First-principles data

Calculations on BIn2O12P3 [#176] with DFT (PBEsol) yield a volume of 12.7 Å³ per atom. In the lab, it shows a volume of 12.42 Å³/atom (293 K, diffraction).